Computed values

With DFT (r2SCAN), we obtain for Ir$_2$B (P6$_3$/mmc) a density of 18.5 g/cc.
Calculations on RuIr2 (Immm) with DFT (r2SCAN) yield an imaginary part of the dielectric constant due to interband transitions at 3 eV of 21 and an imaginary part of the dielectric constant due to interband transitions at 5 eV of 5.4.
With r2SCAN+SOC, we obtain for B incorporated on the C sublattice (next to 4 Ge) in Ge$_6$Si$_5$C$_3$ (Cm) (1/6 substitution) a density of states within about 0.4 eV of the Fermi energy of 0.092 states/eV per atom.
With DFT (r2SCAN), we obtain for LaAg$_2$As$_2$ (I4/mmm) an imaginary part of the dielectric constant due to interband transitions at 3 eV of 11 and an imaginary part of the dielectric constant due to interband transitions at 5 eV of 7.2.
With DFT (r2SCAN), we obtain for Sr5Pt2 (C2/c) a NN Sr–Pt separation of 3.03 Å.
With DFT (r2SCAN), we obtain for alpha-LiSiON a refractive index n$_a$ (E ∥ a) of 1.803, a refractive index for polarisation parallel to the b-axis of 1.716 and a refractive index for light polarized along the c axis of 1.833.
With DFT (r2SCAN), we obtain for Sr3HfRuO7 (I4mm, #107) a NN Ru–O separation of 1.99 Å, a NN Hf–O separation of 2.01 Å and a NN Sr–O separation of 2.41 Å.
With DFT (r2SCAN), we obtain for Y$_3$ScSn$_2$ (Ibam) a mean Bader basin volume V$_{Bader}$ of Y of 20.9 Å3, a mean Bader basin volume V$_{Bader}$ of Sc of 16.3 Å3 and a mean Bader basin volume V$_{Bader}$ of Sn of 44.0 Å3.
Calculations on santite (KB$_5$O$_6$(OH)$_4$·2H$_2$O) with DFT (r2SCAN) (remark: signs depend on the cell's orientation) yield a SHG tensor component d$_{33}$ of -0.14 pm/V, a SHG tensor component d$_{31}$ of 0.06 pm/V and a SHG tensor component d$_{32}$ of 0.00 pm/V.
Calculations on La$_2$SiO$_5$ (100) deposited on MgS (100) with r2SCAN+rVV10 with HSE06 band edges yield a valence band offset E$_v$(La$_2$SiO$_5$) − E$_v$(MgS) of -1.73 eV and a conduction band offset E$_c$(La$_2$SiO$_5$) − E$_c$(MgS) of 0.682 eV.
With r2SCAN+rVV10 with HSE06 band edges, we obtain for Sr incorporated on the K sublattice in cubic potassium antimonide (8c site at fractional coordinates (0.25, 0.25, 0.25), growth optimized for forming this defect) a formation energy with the Fermi level at midgap of -0.23 eV.
With DFT (r2SCAN), we obtain for La$_2$PdZn$_3$Ge$_4$ (P$\bar{4}$m2) an abs. cross section per particle volume (small sphere in water, 400–700 nm) of 14 μm²/μm³ and an abs. cross section per particle volume (small sphere in water, 700–1350 nm) of 4.1 μm²/μm³.
With DFT (r2SCAN), we obtain for the O interstitial in Sr$_6$Cu$_3$N$_5$ (P4$_2$mc) a relaxation volume of one O interstitial of 11.1 Å3 and a ΔM$_{tot}$ of the cell on adding one O atom of 1.99 μB.
Calculations on CaSn$_2$O$_3$ (Pnma) with r2SCAN+rVV10 yield a formation energy from the elements of -2.0 eV/atom.
With DFT (r2SCAN), we obtain for barium tetratitanate (Pmmn) an electron effective mass along a of 1.1 m₀, a conduction-band effective mass along c of 4.9 m₀ and an electron effective mass along b of 5.6 m₀.
Calculations on BaSrH2Cl2 (P4mm) with DFT (r2SCAN) yield a 5p orbital population per Ba atom (occupied states) of 6.0, a VBM-referenced center of mass of the occupied Ba 5p partial DOS of -10.94 eV, a 1s orbital population per H atom (occupied states) of 1.7, a VBM-referenced center of mass of the occupied H 1s partial DOS of -0.24 eV, a 3p orbital population per Cl atom (occupied states) of 5.8 and a VBM-referenced center of mass of the occupied Cl 3p partial DOS of -2.33 eV.
Calculations on K$_3$V$_2$Br$_2$F$_5$ (I4/mmm) with r2SCAN+U yield a convex hull distance ΔE$_{hull}$ of 39 meV per atom and a density of 3.56 g/cc.
Calculations on tetragonal lanthanum dicarbide (I4/mmm) with DFT (r2SCAN) yield a visible transmittance T$_{vis}$ at a film thickness of 10 nm of 89 %, a spectral width of the hyperbolic regime of 0.05 eV and an avg. Im ε$_{inter}$ for λ from 800 to 2500 nm of 2.9.
With r2SCAN with HSE06 band edges, we obtain for F incorporated on the O sublattice in Ba$_3$(BO$_3$)As (P6$_3$/mmc) a transition level ε(+/−) measured from the VBM of 1.95 eV and a transition level ε(+/−) measured down from the CBM of 0.35 eV.
Calculations on LiSbS$_2$ (C2/c) with r2SCAN + spin-orbit coupling (remark: The undoped crystal's own electrons and holes change the coefficient by 10 μV/K or more up to 10¹⁸ per cm³ at 600 K and up to 10¹⁹ at 900 K, and the second set's often at heavier doping and lower temperature too. Those values hang on the gap, and on giving electrons and holes the same relaxation time. r2SCAN usually makes a gap too narrow. HSE06 gives these bands a gap of 0.92 eV) yield a thermopower S (undoped, best-conducting direction, 600 K) of -100 uV/K, a thermopower S (undoped, best-conducting direction, 900 K) of -106 uV/K, an intrinsic Seebeck coefficient along the second most conductive axis at 600 K of -119 uV/K and an intrinsic Seebeck coefficient along the second most conductive axis at 900 K of -138 uV/K.
With MACE-MPA-0 (machine-learned potential), we obtain for Al$_2$BP$_3$ (Imm2) a cell volume per atom of 18 Å^3/atom.
With DFT (r2SCAN), we obtain for Eu2MgSi2O7 (P-421m) a magnetization of 0.99 T. Experiment gives it a saturation moment per atom of 1.1 μB (powder, M(H) up to 9 T at 1.8 K).
With revTPSS, we obtain for titanite-type CaSi$_2$O$_5$ a G$_{iso}$ of 65.8 GPa, a polycrystalline Young's modulus E of 175 GPa, an isotropic Poisson's ratio of 0.328, a C$_{11}$ of 260 GPa, a C$_{12}$ of 85.2 GPa and a C$_{13}$ of 89.4 GPa.
Calculations on ordered In$_{0.25}$Al$_{0.75}$N (P3m1) (biaxially strained by +0.8% in the (0001) plane) with DFT (r2SCAN) yield an E$_{strain}$ of 1.691 meV per atom and an average in-plane normal stress (+ tensile, − compressive) of 3.071 GPa.